DFT (r2SCAN) predicts that PbCdSnSe3 (Imm2) has a density of 6.994 g/cm³, a mean NN distance of 2.882 Å, a length of lattice vector a of 4.194 Å, a unit-cell edge length b of 6.049 Å, a cell length c of 12.64 Å and a mean distance between the selenium site and the 6 closest atoms of 2.993 Å. DFT (r2SCAN) predicts that ScTi$_{4}$C$_{4}$O(100) surface (No. 84) has a WF of 2.7 eV. r2SCAN+rVV10 gives C$_{6}$H$_{8}$Cl$_{2}$CuN$_{2}$(100) surface (No. 12) (outermost layer H$_{2}$Cl, subsurface 2 H, from the bulk band edges) an E$_{vac}$ − E$_{VBM}$ of 6.3 eV. DFT (r2SCAN) gives BaAg$_{2}$MnS$_{4}$ (No. 23) a net spin moment of 0.4 Bohr magnetons per atom. r2SCAN with HSE06 band edges gives Mg on Ga's site in ZnGa2SiAs4 (I-42m) a (0/-1) thermodynamic transition level above the valence band edge of 0.02 eV and a (0/-1) thermodynamic transition level below the conduction band edge of 1.66 eV. DFT (r2SCAN) gives CaAc$_{2}$RhO$_{6}$ (No. 14) a J$_{s}$ of 0.082 T. r2SCAN0 gives BiAl(BO3)2 (R-3) a net spin moment of 0.0 Bohr magnetons per atom. DFT (r2SCAN) predicts that Hf$_{24.3}$Zr$_{6}$Si$_{3}$O$_{66.7}$ glass (remark: a learned potential made the glass) has a static dielectric constant ε$_{0}$ of 17.406. DFT (r2SCAN) gives iron monoaluminide (No. 123) a mean phonon frequency ⟨ω⟩ for Fe atoms of 196 cm-1 and a mean phonon frequency ⟨ω⟩ for Al atoms of 294 cm-1. PBEsol+DMFT predicts that TaFeGe (P-62m) (remark: doubtful: the result may owe much to the strain of another method's geometry) has a largest long-lived d-shell local moment in the paramagnetic state of 0.641 Bohr magnetons and a maximum short-time (τ = 0) d-shell moment of 1.862 Bohr magnetons. DFT (r2SCAN) predicts that ordered In$_{0.5}$Al$_{0.5}$P (No. 115) has a ΔE$_{f}$ of -0.5 eV/atom. r2SCAN+U predicts that Co2Ti3W(PO4)6 (R3) has an E$_{VBM}$ − E$_{VBM}$(opposite spin) of 2.47 eV and a CBM offset between the two spin channels of 0.09 eV. DFT (PBEsol) predicts that K2VMnF6 (Fm-3m) has an electron effective mass m* of 0.53 m_0. DFT (r2SCAN) predicts that Ni3PtZn4 (Pmmm) has an intrinsic resistivity at 300 K of 5 micro-ohm cm. r2SCAN+rVV10 gives tellurium tetrabromide (No. 15) an occupation n_5s per Te atom of 2.0, a mean energy of the filled tellurium 5s states measured from the valence band edge of -10.96 eV, an occupation n_5p per Te atom of 2.9, an occupation n_4p per Br atom of 5.3 and a mean energy of the filled bromine 4p states measured from the valence band edge of -1.63 eV. hybrid DFT (HSE06) gives Ce$_{2}$UO$_{6}$ (No. 164) a calculated smallest direct gap of 0.28 eV. r2SCAN+rVV10 gives C$_{8}$H$_{3}$F$_{2}$NO (No. 19) a calculated smallest direct gap of 2.55 eV. Measurements on Sr (Fm-3m) find a volume of 56.32 Å³/atom (diffraction). vdW-DF2 gives alpha-strontium a V/N of 54 Å³/atom. DFT (r2SCAN) predicts that YSc$_{2}$Fe (No. 123) has an orbital-resolved DOS at E$_{F}$ for Y 4d (eV⁻¹ per Y atom) of 1.55, an orbital-resolved DOS at E$_{F}$ for Sc 3d (eV⁻¹ per Sc atom) of 0.73 and an orbital-resolved DOS at E$_{F}$ for Fe 3d (eV⁻¹ per Fe atom) of 1.27. DFT (PBE) gives KAg$_{11}$V$_{4}$O$_{16}$ (No. 61) a calculated smallest direct gap of 1.00 eV. DFT (r2SCAN) predicts that FeNi$_{2}$ZnC (No. 123) has a wavelength at the reflectance minimum of 500 nm and a reflectance at the local minimum of the reflection spectrum of 39 %. DFT (r2SCAN) predicts that V$_{9}$Cr$_{3}$Ni$_{4}$ (No. 123) (remark: the magnetic order is undecided) has a net spin moment of 0.0 Bohr magnetons per atom. r2SCAN+rVV10 predicts that Ba$_{4}$AsN (No. 10) has an average partial charge on barium by Bader partitioning of 0.99 e, an average partial charge on arsenic by Bader partitioning of -1.82 e and an average partial charge on nitrogen by Bader partitioning of -1.86 e. DFT (r2SCAN) gives Chevrel-phase ThMo$_{6}$S$_{8}$ an electron effective mass m* of 1.30 m_0.